(110)-oriented Nb4N5 surface (I4/m), t_film = 4.8 Å | PBEsol+DMFT | electronic specific heat coefficient 6.984 mJ/(mol K²)
HfZrCoNi (Amm2), -1% biaxial strain in the (001) plane | PBEsol+DMFT | electronic specific heat coefficient 8.388 mJ/(mol K²)
Sr2LuRuO6 double perovskite | r2SCAN meta-GGA | constant-volume heat capacity at 50 K 41 J/(mol K) | constant-volume heat capacity at 100 K 100 J/(mol K) | constant-volume heat capacity at 200 K 169 J/(mol K) | constant-volume heat capacity at 298 K 203 J/(mol K) | constant-volume heat capacity at 600 K 235 J/(mol K) | constant-volume heat capacity at 1000 K 244 J/(mol K)
Sc2MnPd5 (Pbam) | r2SCAN meta-GGA | convex hull distance ΔE_hull 0.0 meV/atom | cohesive energy E_c 4.81 eV atom⁻¹ | density of states at the Fermi level 0.37 per eV per atom | bare linear specific-heat coefficient γ_b 7.04 mJ/(mol K²) | mass density 8.85 g/cc
PtRh3 (Cmmm) | r2SCAN meta-GGA | lowest optical phonon frequency at Γ (imaginary shown as negative) 119.9 cm-1 | average linear thermal expansion coefficient at 300 K 8.501 ppm/°C | Gruneisen gamma at 300 K 2.463 | constant-pressure heat capacity (Cp) at 300 K 100.80 J/(mol K) | entropy at 298.15 K 137.16 J/(mol K)
TiRuAl2 (Fm-3m), lattice fixed to that of TiAgAl2 | PBEsol+DMFT | electronic specific heat coefficient 13.220 mJ/(mol K²)
rhombohedral PdAl | r2SCAN meta-GGA | convex hull distance ΔE_hull 6 meV/atom | cohesive energy E_c 4.77 eV atom⁻¹ | density of states at the Fermi level 0.21 per eV per atom | bare linear specific-heat coefficient γ_b 0.98 mJ/(mol K²) | mass density 7.73 g/cc; vs expt.: density = 7.75 g/cm³ (rhombohedral, 298 K, X-ray density, X-ray diffraction)
NiTiB6N6F6 (P312) | a learned potential, harmonic, at constant volume, without any electrons' part, on a structure that the potential relaxed and DFT didn't | harmonic vibrational heat capacity at T = 298 K using a machine-learning force field (MLFF) 276 J/(mol K)
Ba4CaPa3O12 (Im-3m) | r2SCAN meta-GGA | convex hull distance ΔE_hull 20 meV/atom | cohesive energy E_c 6.68 eV atom⁻¹ | density of states at the Fermi level 0.66 per eV per atom | bare linear specific-heat coefficient γ_b 31.0 mJ/(mol K²) | mass density 7.00 g/cc | ΔH_f (incl. SOC) -3.519 eV atom⁻¹
Pt2AuTe3 (P-3m1) | r2SCAN meta-GGA | convex hull distance ΔE_hull 64 meV/atom | cohesive energy E_c 3.89 eV atom⁻¹ | density of states at the Fermi level 0.36 per eV per atom | bare linear specific-heat coefficient γ_b 5.04 mJ/(mol K²) | mass density 11.33 g/cc | ΔH_f (incl. SOC) -0.255 eV atom⁻¹
orthorhombic Fe7C3 (Pnma) | r2SCAN meta-GGA | convex hull distance ΔE_hull 189 meV/atom | cohesive energy E_c 5.36 eV atom⁻¹ | density of states at the Fermi level 0.46 per eV per atom | bare linear specific-heat coefficient γ_b 10.8 mJ/(mol K²) | mass density 7.78 g/cc; vs expt.: Fe7C3 (phase not stated): density = 7.62 g/cm³ (300 K, ferromagnetic, from 0-7 GPa compression fit, powder X-ray diffraction)
La4Ir2F (Fd-3m) | r2SCAN meta-GGA | convex hull distance ΔE_hull 24 meV/atom | cohesive energy E_c 5.81 eV atom⁻¹ | density of states at the Fermi level 0.64 per eV per atom | bare linear specific-heat coefficient γ_b 10.57 mJ/(mol K²) | mass density 7.87 g/cc | ΔH_f (incl. SOC) -1.380 eV atom⁻¹
thallium(I) orthovanadate (Tl3VO4) (Imm2) | r2SCAN meta-GGA | constant-volume heat capacity at 50 K 83.2 J/(mol K) | constant-volume heat capacity at 100 K 118.4 J/(mol K) | constant-volume heat capacity at 200 K 151.2 J/(mol K) | constant-volume heat capacity at 298 K 168.0 J/(mol K) | constant-volume heat capacity at 600 K 188.8 J/(mol K) | constant-volume heat capacity at 1000 K 195.2 J/(mol K)
NdRh3Si2 (P6/mmm) | r2SCAN meta-GGA | convex hull distance ΔE_hull 42 meV/atom | density of states at the Fermi level 0.24 per eV per atom | bare linear specific-heat coefficient γ_b 3.42 mJ/(mol K²) | mass density 8.65 g/cc
K2TlUTe4 (P2/m) | r2SCAN+rVV10 | convex hull distance ΔE_hull 49 meV/atom | cohesive energy E_c 3.47 eV atom⁻¹ | density of states at the Fermi level 0.49 per eV per atom | bare linear specific-heat coefficient γ_b 9.28 mJ/(mol K²) | mass density 5.81 g/cc | ΔH_f (incl. SOC) -0.940 eV atom⁻¹
SiCO4 (C2221) | r2SCAN meta-GGA | average linear thermal expansion coefficient at 300 K 7.745 ppm/°C | Gruneisen gamma at 300 K 0.661 | constant-pressure heat capacity (Cp) at 300 K 78.24 J/(mol K) | entropy at 298.15 K 65.10 J/(mol K)
ScCrIr2Sb2 (Pmn21) | r2SCAN meta-GGA | convex hull distance ΔE_hull 13 meV/atom | cohesive energy E_c 5.10 eV atom⁻¹ | density of states at the Fermi level 0.61 per eV per atom | bare linear specific-heat coefficient γ_b 8.70 mJ/(mol K²) | mass density 10.12 g/cc | ΔH_f (incl. SOC) -0.611 eV atom⁻¹
Ti2WGa (P4/mmm) | r2SCAN meta-GGA | convex hull distance ΔE_hull 21 meV/atom | cohesive energy E_c 5.39 eV atom⁻¹ | density of states at the Fermi level 0.52 per eV per atom | bare linear specific-heat coefficient γ_b 4.92 mJ/(mol K²) | mass density 9.18 g/cc | ΔH_f (incl. SOC) -0.335 eV atom⁻¹
MAX-phase Mo2GaC | PBEsol+DMFT | electronic specific heat coefficient 6.036 mJ/(mol K²)
Li3AmSb2 (P-3m1) | r2SCAN meta-GGA | constant-volume heat capacity at 50 K 49.8 J/(mol K) | constant-volume heat capacity at 100 K 88.2 J/(mol K) | constant-volume heat capacity at 200 K 124.2 J/(mol K) | constant-volume heat capacity at 298 K 136.8 J/(mol K) | constant-volume heat capacity at 600 K 146.4 J/(mol K) | constant-volume heat capacity at 1000 K 148.2 J/(mol K)
MgCoZn (Imma) | r2SCAN meta-GGA | convex hull distance ΔE_hull 0.0 meV/atom | cohesive energy E_c 2.72 eV atom⁻¹ | density of states at the Fermi level 0.36 per eV per atom | bare linear specific-heat coefficient γ_b 2.58 mJ/(mol K²) | mass density 5.70 g/cc
CoV2S6 (C2/m) | r2SCAN+rVV10 | entropy of lattice vibrations at 50 K 12.6 J/(mol K) | entropy of lattice vibrations at 100 K 49.5 J/(mol K) | entropy of lattice vibrations at 200 K 137.7 J/(mol K) | entropy of lattice vibrations at 298 K 209.7 J/(mol K) | entropy of lattice vibrations at 600 K 354.6 J/(mol K) | entropy of lattice vibrations at 1000 K 467.1 J/(mol K)
BaSiO3 (P212121) | r2SCAN meta-GGA | constant-volume heat capacity at 50 K 24.5 J/(mol K) | constant-volume heat capacity at 100 K 46.0 J/(mol K) | constant-volume heat capacity at 200 K 72.0 J/(mol K) | constant-volume heat capacity at 298 K 88.5 J/(mol K) | constant-volume heat capacity at 600 K 111.0 J/(mol K) | constant-volume heat capacity at 1000 K 119.0 J/(mol K); vs expt.: heat capacity = 90 J/(mol K) (298 K, National Bureau of Standards tables value)
CaFe4As12 (Im-3) | PBEsol, harmonic | ω_upper/ω_lower for the first phonon band gap (PBEsol, 1 if none) 1 | PBEsol zero-point energy 35.5 meV/atom | vibrational entropy at 298 K (PBEsol) 503 J/(mol K)